DFT results

[GGA-PBEsol] LiNO3 (space group R-3c): frequency of the lowest Γ-point optical mode (negative values denote imaginary frequencies) = 132.5 1/cm, coefficient of linear expansion at 300 K averaged over the three principal axes = 38.99 ppm/°C, CTE perpendicular to c at 300 K = 24.23 ppm/°C, linear expansion coefficient α∥c at 300 K = 68.51 ppm/°C, thermodynamic Grüneisen parameter γth at 300 K = 1.797, isobaric heat capacity Cp at T = 300 K = 84.45 J/(mol K); vs lab value: heat capacity = 83.3 J/(mol K) (298 K)
[PET-OMAD-S (machine-learned potential)] ruthenium diselenide (RuSe₂) (space group #205), pressurized to 4.5 GPa: frequency of the lowest Γ-point optical mode (negative values denote imaginary frequencies) = 135.2 1/cm, coefficient of linear expansion at 300 K averaged over the three principal axes = 6.910 ppm/°C, thermodynamic Grüneisen parameter γth at 300 K = 1.551, isobaric heat capacity Cp at T = 300 K = 68.76 J/(mol K), 298.15 K entropy = 78.72 J/(mol K); vs lab value: RuSe2 (Pa-3) at ambient pressure: linear thermal expansion coefficient = 8.87 10⁻⁶/K (powder, 298 K, X-ray diffraction), heat capacity = 69.96 J/(mol K) (powder, 298.15 K, adiabatic calorimetry), standard entropy = 80.8 J/(mol K) (298.15 K, adiabatic calorimetry)
[PET-OMAD-S (machine-learned potential)] zircon-type lutetium phosphate (LuPO4), pressurized to 6 GPa: frequency of the lowest Γ-point optical mode (negative values denote imaginary frequencies) = 112.9 1/cm, coefficient of linear expansion at 300 K averaged over the three principal axes = 10.61 ppm/°C, thermodynamic Grüneisen parameter γth at 300 K = 2.411, isobaric heat capacity Cp at T = 300 K = 104.28 J/(mol K), 298.15 K entropy = 103.98 J/(mol K); vs lab value: LuPO4 (I41/amd) at ambient pressure: heat capacity = 99.72 J/(mol K) (298.15 K, fit to adiabatic and drop calorimetry), standard entropy = 99.72 J/(mol K) (298.15 K, adiabatic calorimetry); LuPO4 (zircon, I41/amd) at ambient pressure: linear thermal expansion coefficient = 6.44 10⁻⁶/K (298 to 1273 K, average over axes, high-temperature XRD)
[GGA-PBEsol] In2PSb (space group P3m1): frequency of the lowest Γ-point optical mode (negative values denote imaginary frequencies) = 32.52 1/cm, coefficient of linear expansion at 300 K averaged over the three principal axes = 5.220 ppm/°C, CTE perpendicular to c at 300 K = 5.584 ppm/°C, linear expansion coefficient α∥c at 300 K = 4.491 ppm/°C, thermodynamic Grüneisen parameter γth at 300 K = 0.609, isobaric heat capacity Cp at T = 300 K = 94.68 J/(mol K)
[PET-OMAD-S (machine-learned potential)] AlB2-type titanium diboride (TiB2), pressurized to 7.5 GPa: frequency of the lowest Γ-point optical mode (negative values denote imaginary frequencies) = 523.2 1/cm, coefficient of linear expansion at 300 K averaged over the three principal axes = 5.110 ppm/°C, CTE perpendicular to c at 300 K = 2.306 ppm/°C, linear expansion coefficient α∥c at 300 K = 10.72 ppm/°C, thermodynamic Grüneisen parameter γth at 300 K = 1.413, isobaric heat capacity Cp at T = 300 K = 42.96 J/(mol K); vs lab value: TiB2 (P6/mmm) at ambient pressure: linear thermal expansion coefficient = 7.5 10⁻⁶/K (approximate mean value), linear thermal expansion coefficient = 6.63 10⁻⁶/K (polycrystal, in the basal plane, 298 to 1023 K, high-temperature X-ray diffraction), linear thermal expansion coefficient = 8.65 10⁻⁶/K (along c, 300 to 1000 K, X-ray diffraction), heat capacity = 42.9 J/(mol K) (polycrystal, 296 K, purity > 98%)
[GGA-PBEsol] wurtzite zinc telluride (ZnTe) (space group #186), pressurized to 4.5 GPa: frequency of the lowest Γ-point optical mode (negative values denote imaginary frequencies) = 29.51 1/cm, linear expansion coefficient α∥c at 300 K = 3.640 ppm/°C, thermodynamic Grüneisen parameter γth at 300 K = 0.495, isobaric heat capacity Cp at T = 300 K = 47.70 J/(mol K), 298.15 K entropy = 79.82 J/(mol K); vs lab value: ZnTe (cubic, F-43m) at ambient pressure: linear thermal expansion coefficient = 8.19 10⁻⁶/K (283 K), heat capacity = 51 J/(mol K) (300 K); ZnTe (zincblende, F-43m) at ambient pressure: Grüneisen parameter = 0.07 (low-temperature limit, from thermal expansion), standard entropy = 77.8 J/(mol K) (298 K)
[GGA-PBEsol] ordered Ga₀.₇₅Al₀.₂₅Sb (space group #115): frequency of the lowest Γ-point optical mode (negative values denote imaginary frequencies) = 49.90 1/cm, coefficient of linear expansion at 300 K averaged over the three principal axes = 5.958 ppm/°C, thermodynamic Grüneisen parameter γth at 300 K = 0.689, isobaric heat capacity Cp at T = 300 K = 47.26 J/(mol K), 298.15 K entropy = 74.66 J/(mol K)
[GGA-PBEsol] InBP₂ (space group #160): frequency of the lowest Γ-point optical mode (negative values denote imaginary frequencies) = 81.14 1/cm, coefficient of linear expansion at 300 K averaged over the three principal axes = 5.025 ppm/°C, CTE perpendicular to c at 300 K = 5.040 ppm/°C, linear expansion coefficient α∥c at 300 K = 4.995 ppm/°C, thermodynamic Grüneisen parameter γth at 300 K = 0.643, isobaric heat capacity Cp at T = 300 K = 82.20 J/(mol K)
[GGA-PBEsol] Ge₅C (space group #119): frequency of the lowest Γ-point optical mode (negative values denote imaginary frequencies) = 65.72 1/cm, coefficient of linear expansion at 300 K averaged over the three principal axes = 5.745 ppm/°C, thermodynamic Grüneisen parameter γth at 300 K = 0.768, isobaric heat capacity Cp at T = 300 K = 133.08 J/(mol K), 298.15 K entropy = 171.78 J/(mol K)
[GGA-PBEsol] scheelite calcium tungstate (CaWO4): frequency of the lowest Γ-point optical mode (negative values denote imaginary frequencies) = 72.86 1/cm, coefficient of linear expansion at 300 K averaged over the three principal axes = 10.54 ppm/°C, thermodynamic Grüneisen parameter γth at 300 K = 1.050, isobaric heat capacity Cp at T = 300 K = 114.60 J/(mol K), 298.15 K entropy = 129.96 J/(mol K); vs lab value: linear thermal expansion coefficient = 14.1 10⁻⁶/K (scheelite, polycrystal, 298 to 1123 K, dilatometry), Grüneisen parameter = 1.177 (tetragonal, 293 K, Hill average of measured adiabatic single-crystal elastic constants), heat capacity = 116 J/(mol K) (scheelite, 292 to 323 K), standard entropy = 126.3 J/(mol K) (tetragonal, 298 K)
[GGA-PBEsol] NaHg₂ (space group #191): frequency of the lowest Γ-point optical mode (negative values denote imaginary frequencies) = 28.01 1/cm, coefficient of linear expansion at 300 K averaged over the three principal axes = 40.81 ppm/°C, CTE perpendicular to c at 300 K = 21.40 ppm/°C, linear expansion coefficient α∥c at 300 K = 79.63 ppm/°C, thermodynamic Grüneisen parameter γth at 300 K = 2.248, isobaric heat capacity Cp at T = 300 K = 80.40 J/(mol K)
[PET-OMAD-S (machine-learned potential)] half-Heusler MgPdSb: frequency of the lowest Γ-point optical mode (negative values denote imaginary frequencies) = 150.6 1/cm, coefficient of linear expansion at 300 K averaged over the three principal axes = 13.66 ppm/°C, thermodynamic Grüneisen parameter γth at 300 K = 1.791, isobaric heat capacity Cp at T = 300 K = 72.78 J/(mol K), 298.15 K entropy = 108.15 J/(mol K)
[PET-OMAD-S (machine-learned potential)] LiYTe₂ (space group #166): frequency of the lowest Γ-point optical mode (negative values denote imaginary frequencies) = 93.43 1/cm, coefficient of linear expansion at 300 K averaged over the three principal axes = 20.97 ppm/°C, CTE perpendicular to c at 300 K = 20.30 ppm/°C, linear expansion coefficient α∥c at 300 K = 22.30 ppm/°C, thermodynamic Grüneisen parameter γth at 300 K = 1.291, isobaric heat capacity Cp at T = 300 K = 98.72 J/(mol K)
[GGA-PBEsol] TaW₂ (space group #139): frequency of the lowest Γ-point optical mode (negative values denote imaginary frequencies) = 162.6 1/cm, coefficient of linear expansion at 300 K averaged over the three principal axes = 4.714 ppm/°C, thermodynamic Grüneisen parameter γth at 300 K = 1.645, isobaric heat capacity Cp at T = 300 K = 72.42 J/(mol K), 298.15 K entropy = 99.03 J/(mol K)
[PET-OMAD-S (machine-learned potential)] NiAs-type VP (space group P63/mmc): frequency of the lowest Γ-point optical mode (negative values denote imaginary frequencies) = 262.8 1/cm, coefficient of linear expansion at 300 K averaged over the three principal axes = 8.289 ppm/°C, CTE perpendicular to c at 300 K = 11.08 ppm/°C, linear expansion coefficient α∥c at 300 K = 2.697 ppm/°C, thermodynamic Grüneisen parameter γth at 300 K = 1.483, isobaric heat capacity Cp at T = 300 K = 42.22 J/(mol K)
[GGA-PBEsol] Heusler ZrNi₂In: frequency of the lowest Γ-point optical mode (negative values denote imaginary frequencies) = 106.5 1/cm, coefficient of linear expansion at 300 K averaged over the three principal axes = 11.84 ppm/°C, thermodynamic Grüneisen parameter γth at 300 K = 2.080, isobaric heat capacity Cp at T = 300 K = 99.80 J/(mol K), 298.15 K entropy = 146.76 J/(mol K)
[GGA-PBEsol] LiBaAs (space group P63/mmc): frequency of the lowest Γ-point optical mode (negative values denote imaginary frequencies) = 61.94 1/cm, coefficient of linear expansion at 300 K averaged over the three principal axes = 14.84 ppm/°C, CTE perpendicular to c at 300 K = 19.61 ppm/°C, linear expansion coefficient α∥c at 300 K = 5.291 ppm/°C, thermodynamic Grüneisen parameter γth at 300 K = 1.182, isobaric heat capacity Cp at T = 300 K = 70.71 J/(mol K)
[GGA-PBEsol] tetragonal barium tungstate (BaWO4): frequency of the lowest Γ-point optical mode (negative values denote imaginary frequencies) = 57.85 1/cm, coefficient of linear expansion at 300 K averaged over the three principal axes = 11.96 ppm/°C, thermodynamic Grüneisen parameter γth at 300 K = 1.140, isobaric heat capacity Cp at T = 300 K = 118.20 J/(mol K), 298.15 K entropy = 156.18 J/(mol K); vs lab value: linear thermal expansion coefficient = 23 10⁻⁶/K (single crystal, along c, 298.15 to 573.15 K), heat capacity = 133.8 J/(mol K) (298 K), standard entropy = 152 J/(mol K) (tetragonal)
[GGA-PBEsol] NaInS₂ (space group #166): frequency of the lowest Γ-point optical mode (negative values denote imaginary frequencies) = 125.2 1/cm, coefficient of linear expansion at 300 K averaged over the three principal axes = 17.98 ppm/°C, CTE perpendicular to c at 300 K = 14.58 ppm/°C, linear expansion coefficient α∥c at 300 K = 24.77 ppm/°C, thermodynamic Grüneisen parameter γth at 300 K = 1.447, isobaric heat capacity Cp at T = 300 K = 95.56 J/(mol K)
[GGA-PBEsol] AlBN₂ (space group #115): frequency of the lowest Γ-point optical mode (negative values denote imaginary frequencies) = 423.5 1/cm, coefficient of linear expansion at 300 K averaged over the three principal axes = 3.321 ppm/°C, CTE perpendicular to c at 300 K = 3.914 ppm/°C, linear expansion coefficient α∥c at 300 K = 2.135 ppm/°C, thermodynamic Grüneisen parameter γth at 300 K = 1.002, isobaric heat capacity Cp at T = 300 K = 51.84 J/(mol K)
[GGA-PBEsol] α-cristobalite germanium dioxide (GeO2): frequency of the lowest Γ-point optical mode (negative values denote imaginary frequencies) = 71.29 1/cm, isobaric heat capacity Cp at T = 300 K = 53.73 J/(mol K), 298.15 K entropy = 60.69 J/(mol K); vs lab value: GeO2 (hexagonal, P3121): heat capacity = 52.1 J/(mol K); GeO2 (tetragonal, P42/mnm): standard entropy = 9.5 cal/(mol K) (298 K)
[GGA-PBEsol] B3AlP4 (space group P3m1): frequency of the lowest Γ-point optical mode (negative values denote imaginary frequencies) = 93.67 1/cm, coefficient of linear expansion at 300 K averaged over the three principal axes = 0.793 ppm/°C, thermodynamic Grüneisen parameter γth at 300 K = 0.141, isobaric heat capacity Cp at T = 300 K = 135.52 J/(mol K), 298.15 K entropy = 121.52 J/(mol K)
[PET-OMAD-S (machine-learned potential)] disilicon dinitride oxide (Si₂N₂O) (space group #36), pressurized to 8 GPa: frequency of the lowest Γ-point optical mode (negative values denote imaginary frequencies) = 214.8 1/cm, coefficient of linear expansion at 300 K averaged over the three principal axes = 3.615 ppm/°C, thermodynamic Grüneisen parameter γth at 300 K = 0.503, isobaric heat capacity Cp at T = 300 K = 68.10 J/(mol K), 298.15 K entropy = 52.35 J/(mol K); vs lab value: Si2N2O (Cmc21) at ambient pressure: linear thermal expansion coefficient = 3.55 10⁻⁶/K (polycrystal, 100% dense, 293 to 1073 K, differential dilatometry); Si2N2O (sinoite, Cmc21) at ambient pressure: standard entropy = 44.26 J/(mol K) (298.15 K)
[GGA-PBEsol] Ru₂IrNi (space group #187): frequency of the lowest Γ-point optical mode (negative values denote imaginary frequencies) = 128.9 1/cm, coefficient of linear expansion at 300 K averaged over the three principal axes = 6.877 ppm/°C, CTE perpendicular to c at 300 K = 6.276 ppm/°C, linear expansion coefficient α∥c at 300 K = 8.078 ppm/°C, thermodynamic Grüneisen parameter γth at 300 K = 2.153, isobaric heat capacity Cp at T = 300 K = 97.44 J/(mol K)
[GGA-PBEsol] 2H delafossite copper aluminum oxide (CuAlO2): frequency of the lowest Γ-point optical mode (negative values denote imaginary frequencies) = 74.10 1/cm, coefficient of linear expansion at 300 K averaged over the three principal axes = 6.422 ppm/°C, CTE perpendicular to c at 300 K = 9.044 ppm/°C, linear expansion coefficient α∥c at 300 K = 1.176 ppm/°C, thermodynamic Grüneisen parameter γth at 300 K = 1.141, isobaric heat capacity Cp at T = 300 K = 71.32 J/(mol K); vs lab value: CuAlO2 (delafossite, R-3m): linear thermal expansion coefficient = 4.1 10⁻⁶/K (along c, 298 to 1273 K), linear thermal expansion coefficient = 4.1 10⁻⁶/K (along c)
[GGA-PBEsol] Li₂AuGe (space group #216): frequency of the lowest Γ-point optical mode (negative values denote imaginary frequencies) = 128.3 1/cm, coefficient of linear expansion at 300 K averaged over the three principal axes = 21.61 ppm/°C, thermodynamic Grüneisen parameter γth at 300 K = 1.818, isobaric heat capacity Cp at T = 300 K = 92.92 J/(mol K), 298.15 K entropy = 125.00 J/(mol K)
[GGA-PBEsol] In₂ScN₃ (space group #164): frequency of the lowest Γ-point optical mode (negative values denote imaginary frequencies) = 107.1 1/cm, coefficient of linear expansion at 300 K averaged over the three principal axes = 9.638 ppm/°C, CTE perpendicular to c at 300 K = 9.368 ppm/°C, linear expansion coefficient α∥c at 300 K = 10.18 ppm/°C, thermodynamic Grüneisen parameter γth at 300 K = 1.955, isobaric heat capacity Cp at T = 300 K = 124.92 J/(mol K)
[GGA-PBEsol] Rb2PtC2 (space group P-3m1): frequency of the lowest Γ-point optical mode (negative values denote imaginary frequencies) = 36.78 1/cm, coefficient of linear expansion at 300 K averaged over the three principal axes = 20.74 ppm/°C, CTE perpendicular to c at 300 K = 34.54 ppm/°C, linear expansion coefficient α∥c at 300 K = -6.866 ppm/°C, thermodynamic Grüneisen parameter γth at 300 K = 1.264, isobaric heat capacity Cp at T = 300 K = 106.15 J/(mol K)
[GGA-PBEsol] A15 Ta₃Au: frequency of the lowest Γ-point optical mode (negative values denote imaginary frequencies) = 77.40 1/cm, coefficient of linear expansion at 300 K averaged over the three principal axes = 7.364 ppm/°C, thermodynamic Grüneisen parameter γth at 300 K = 2.031, isobaric heat capacity Cp at T = 300 K = 101.72 J/(mol K), 298.15 K entropy = 169.76 J/(mol K)
[PET-OMAD-S (machine-learned potential)] Ta₃HfC₄ (space group #123): frequency of the lowest Γ-point optical mode (negative values denote imaginary frequencies) = 95.74 1/cm, coefficient of linear expansion at 300 K averaged over the three principal axes = 5.363 ppm/°C, CTE perpendicular to c at 300 K = 5.464 ppm/°C, linear expansion coefficient α∥c at 300 K = 5.161 ppm/°C, thermodynamic Grüneisen parameter γth at 300 K = 1.695, isobaric heat capacity Cp at T = 300 K = 148.80 J/(mol K)
[GGA-PBEsol] lithium zinc phosphide (LiZnP) (space group #216), pressurized to 3 GPa: frequency of the lowest Γ-point optical mode (negative values denote imaginary frequencies) = 254.1 1/cm, coefficient of linear expansion at 300 K averaged over the three principal axes = 12.38 ppm/°C, thermodynamic Grüneisen parameter γth at 300 K = 1.277, isobaric heat capacity Cp at T = 300 K = 64.86 J/(mol K), 298.15 K entropy = 70.17 J/(mol K)
[GGA-PBEsol] NaZnAs (space group #129): frequency of the lowest Γ-point optical mode (negative values denote imaginary frequencies) = 68.15 1/cm, coefficient of linear expansion at 300 K averaged over the three principal axes = 22.19 ppm/°C, CTE perpendicular to c at 300 K = 20.92 ppm/°C, linear expansion coefficient α∥c at 300 K = 24.74 ppm/°C, thermodynamic Grüneisen parameter γth at 300 K = 1.412, isobaric heat capacity Cp at T = 300 K = 73.89 J/(mol K)